Calculated properties

CsCl-type CaPd (Pm-3m) was studied in PBEsol, where its coefficient of linear expansion at 300 K averaged over the three principal axes equals 18.00 ppm/°C, its Grüneisen γ(300 K) equals 1.777, its isobaric heat capacity at 300 K equals 50.02 J/(mol K) and its S at 298.15 K equals 83.60 J/(mol K). In<sub>4</sub>SbN<sub>3</sub> (P-43m) was studied in PET-OMAD-S (machine-learned potential), where its coefficient of linear expansion at 300 K averaged over the three principal axes equals 5.054 ppm/°C, its Grüneisen γ(300 K) equals 0.764, its isobaric heat capacity at 300 K equals 174.16 J/(mol K) and its S at 298.15 K equals 239.12 J/(mol K). antifluorite potassium telluride (K2Te) was studied in PET-OMAD-S (machine-learned potential), where its coefficient of linear expansion at 300 K averaged over the three principal axes equals 23.76 ppm/°C, its Grüneisen γ(300 K) equals 1.034, its isobaric heat capacity at 300 K equals 75.27 J/(mol K) and its S at 298.15 K equals 145.47 J/(mol K). Cu<sub>3</sub>Zn<sub>2</sub>Be (P-3m1) was studied in PBEsol, where its coefficient of linear expansion at 300 K averaged over the three principal axes equals 17.39 ppm/°C, its Grüneisen γ(300 K) equals 2.226, its isobaric heat capacity at 300 K equals 144.30 J/(mol K) and its S at 298.15 K equals 197.82 J/(mol K). Within PBEsol, fcc calcium (Ca) (Fm-3m) (at 3 GPa) (remark: doubtful: the smearing may have much effect on the result) is found to have a coefficient of linear expansion at 300 K averaged over the three principal axes of 12.11 ppm/°C, a Grüneisen γ(300 K) of 0.815 and an isobaric heat capacity at 300 K of 25.06 J/(mol K). Experiment gives Ca (Fm-3m) at ambient pressure a Grüneisen parameter of 1.1. Experiment gives Ca (α, Fm-3m) at ambient pressure a heat capacity of 26.28 J/(mol K) (298 K). Experiment gives Ca (α, fcc, Fm-3m) at ambient pressure a linear thermal expansion coefficient of 22.3 10⁻⁶/K (273 to 673 K, average over range). Within PET-OMAD-S (machine-learned potential), Mo (Im-3m) (at 2.5 GPa) is found to have a coefficient of linear expansion at 300 K averaged over the three principal axes of 5.304 ppm/°C, a Grüneisen γ(300 K) of 1.684, an isobaric heat capacity at 300 K of 23.38 J/(mol K) and a S at 298.15 K of 28.62 J/(mol K). In experiments on Mo (A2, Im-3m) at ambient pressure, the heat capacity is 24.5 J/(mol K) (273 to 373 K). In experiments on Mo (Im-3m) at ambient pressure, the linear thermal expansion coefficient is 5 10⁻⁶/K (polycrystal, 298 to 373 K, dilatometry), the Grüneisen parameter is 1.52 and the standard entropy is 28.7 J/(mol K) (298 K). Within PBEsol, Sn<sub>4</sub>Ni<sub>4</sub>Zr<sub>3</sub>Hf (P-43m) is found to have a coefficient of linear expansion at 300 K averaged over the three principal axes of 8.021 ppm/°C, a Grüneisen γ(300 K) of 1.563, an isobaric heat capacity at 300 K of 284.4 J/(mol K) and a S at 298.15 K of 377.8 J/(mol K). Within PET-OMAD-S (machine-learned potential), rock-salt strontium sulphide (SrS) (at 2 GPa) is found to have a coefficient of linear expansion at 300 K averaged over the three principal axes of 11.76 ppm/°C, a Grüneisen γ(300 K) of 1.403, an isobaric heat capacity at 300 K of 47.76 J/(mol K) and a S at 298.15 K of 66.60 J/(mol K). When SrS (Fm-3m) at ambient pressure is measured, the heat capacity is 11.64 cal/(mol K) (293 K) and the standard entropy is 68.2 J/(mol K) (298.15 K, evaluated compilation). When SrS (rock salt, Fm-3m) at ambient pressure is measured, the linear thermal expansion coefficient is 14 10⁻⁶/K (298 K). Within PET-OMAD-S (machine-learned potential), HgZn<sub>3</sub>Se<sub>4</sub> (P-43m) is found to have a coefficient of linear expansion at 300 K averaged over the three principal axes of 6.483 ppm/°C, a Grüneisen γ(300 K) of 0.695, an isobaric heat capacity at 300 K of 191.52 J/(mol K) and a S at 298.15 K of 316.08 J/(mol K). Within PBEsol, Ru<sub>2</sub>YSi<sub>2</sub> (Fmmm) is found to have a coefficient of linear expansion at 300 K averaged over the three principal axes of 6.513 ppm/°C, a Grüneisen γ(300 K) of 1.410, an isobaric heat capacity at 300 K of 112.10 J/(mol K) and a S at 298.15 K of 130.05 J/(mol K). Within PBEsol, W<sub>3</sub>SnO<sub>8</sub> (Immm) is found to have a coefficient of linear expansion at 300 K averaged over the three principal axes of 5.106 ppm/°C, a Grüneisen γ(300 K) of 1.247, an isobaric heat capacity at 300 K of 235.2 J/(mol K) and a S at 298.15 K of 224.9 J/(mol K). rock-salt potassium iodide (KI) was studied in PBE, where its coefficient of linear expansion at 300 K averaged over the three principal axes equals 45.82 ppm/°C, its Grüneisen γ(300 K) equals 1.656, its isobaric heat capacity at 300 K equals 52.74 J/(mol K) and its S at 298.15 K equals 110.06 J/(mol K). Experiment gives it a linear thermal expansion coefficient of 40 10⁻⁶/K (NaCl structure, 283 K, dilatometer), a Grüneisen parameter of 1.45 (NaCl structure, 298 K, thermal expansion data), a heat capacity of 53 J/(mol K) (298 K) and a standard entropy of 106.3 J/(mol K) (298.15 K, evaluated compilation).